[PBEsol] SrGaGeH in P3m1, No. 156, biaxially strained by +1% in the (0001) plane: bulk modulus B = 49 GPa
[r2SCAN+D3(BJ)] LiZnN in F-43m: formation energy from the elements = -0.4 eV atom⁻¹; vs experimental value: formation enthalpy -137 kJ/mol, or -0.475 eV/atom (powder, high-temperature oxide melt drop solution calorimetry)
[LAK] galena (PbS) in Fm-3m, No. 225, biaxially strained by -1.5% in the (001) plane: elastic strain energy = 5.644 meV atom⁻¹, ⟨σ_∥⟩ (tension positive) = -2.184 GPa
[PBEsol] rhombohedral BaTiO3 in R3m, No. 160 (remark: without LO-TO splitting): maximum zone-center phonon frequency (no LO-TO splitting) = 519 cm^-1; vs experimental value: highest zone-centre phonon 522 cm⁻¹ (single crystal, Raman scattering)
[PBEsol] LaCoSi in P4/nmm, No. 129: theoretical density = 6.55 g/cm3, DOS at the Fermi level = 0.44 per eV per atom
[r2SCAN with independent particles and HSE06's gap, at 589 nm] HgTiO3 in R3c: birefringence at 589 nm (if below the direct band gap) = 0.189, refractive index n at 589 nm (below the direct band gap) = 2.64
[r2SCAN+rVV10] CsLiMgI4 in I222, No. 23: theoretical density = 3.69 g/cm3, formation energy with respect to competing phases = 29 meV atom⁻¹, atomisation energy per atom = 2.85 eV atom⁻¹
[r2SCAN] Ti2Cu in I4/mmm, No. 139: phonon-limited resistivity at 300 K along the most conductive direction (r2SCAN) = 25.90 μΩ-cm, ρ_max/ρ_min over crystal directions in r2SCAN = 1.13, r2SCAN electron-phonon resistivity at 77 K in the Ziman approximation = 4.21 μΩ-cm, r2SCAN phonon-limited TCR at 300 K = 0.366 % per K, Drude mean free time of electrons at 300 K from the r2SCAN functional = 14.4 fs, Drude plasma frequency calculated with r2SCAN = 3.55 eV
[PBEsol] ZnSiN2 in R3m, No. 160, biaxially strained by +4.5% in the (11-20) plane: arithmetic mean of the Voigt and Reuss shear moduli = 84.39 GPa, Hill Young's modulus E_H = 203.6 GPa, elastic strain energy = 43.65 meV atom⁻¹, ⟨σ_∥⟩ (tension positive) = 14.20 GPa, VRH Poisson's ratio = 0.206
[r2SCAN+rVV10] CrSCl in F-43m, No. 216: theoretical density = 3.31 g/cm3, formation energy with respect to competing phases = 24 meV atom⁻¹, atomisation energy per atom = 3.99 eV atom⁻¹
[PET-OMat-S (machine-learned potential)] W5Nb3 in R32: lowest q = 0 optical phonon frequency ν_opt (minus sign if imaginary) = 98.38 cm^-1
[r2SCAN] In2Ga4O9 in P-3c1: formation energy from the elements = -1.9 eV atom⁻¹
[PBEsol+DMFT at 600 K, paramagnetic] Ba4CoO5 in P4/nmm, No. 129, double counting: following, kelvin: 600: DMFT spectral gap in the paramagnetic state = 2.4 eV, maximum persistent local moment μ_loc (one Cartesian component, paramagnetic DMFT) = 2.9 μB, largest equal-time local moment ⟨m_z²⟩^(1/2) from dynamical mean-field theory (DMFT) = 2.90 μB
[PBEsol] D022 NbPd3 in I4/mmm, +1.2% shear strain between [001] and [110]: dimensionless electron–phonon coupling λ_el-ph = 0.233, conduction-electron mean free path at 300 K = 12.09 nm
[at 0 K, r2SCAN] CsGaSbBr7 in Cm, No. 8: maximum clamped Pockels coefficient r^S = 8.44 pm/V, largest product of refractive index cubed and clamped Pockels coefficient = 44.6 pm/V, largest clamped electro-optic figure of merit n³r/ε with ε along the field = 6.38 pm/V
[PET-OMAD-S (machine-learned potential)] hexagonal-diamond Ge in P63/mmc, No. 194, starting from the lonsdaleite prototype: C44 = 37.02 GPa, VRH Poisson's ratio = 0.218, Vickers hardness H_V from an empirical formula = 6.322 GPa, longitudinal acoustic velocity (polycrystalline average) = 4.684 km s⁻¹, shear sound speed (polycrystalline) = 2.812 km s⁻¹, Debye temperature derived from elastic moduli = 326.7 K; vs experimental value: Ge (Fd-3m): longitudinal speed of sound 5.18 km/s (293 K), Debye temperature 362 K; Ge (cubic, Fd-3m): transverse speed of sound 3.2 km/s; Ge (diamond cubic, Fd-3m): Poisson's ratio 0.278 (125 to 375 K); Ge (diamond, Fd-3m): Knoop hardness 800 kgf/mm² (298 K)
[HSE06@PBE] LuBi2O4Cl in P4/mmm, No. 123: calculated bandgap energy = 2.5 eV
[r2SCAN] MnPb4 in P-3m1, No. 164: mean atomic volume = 28 Å^3/atom
[GW (G₀W₀@PBE)] LiScS2 in R-3m, No. 166, uniaxial strain ∥ [1-100]: +2.25%: calculated direct band gap = 4.072 eV
[r2SCAN] CuCrO4 in P6422, No. 181: theoretical density = 3.70 g/cm3, atomisation energy per atom = 4.51 eV atom⁻¹
[r2SCAN+rVV10] Cs4UO5 in I4/m, No. 87: mean atomic volume = 25 Å^3/atom
[r2SCAN+D4] PCl17 in R3, No. 146: mean atomic volume = 27 Å^3/atom
[LDA] MgCdSe2 in P3m1, No. 156: mean atomic volume = 26 Å^3/atom
[r2SCAN] Li3CrO4 in Pmn21: theoretical density = 2.74 g/cm3, formation energy with respect to competing phases = -42 meV atom⁻¹, atomisation energy per atom = 4.65 eV atom⁻¹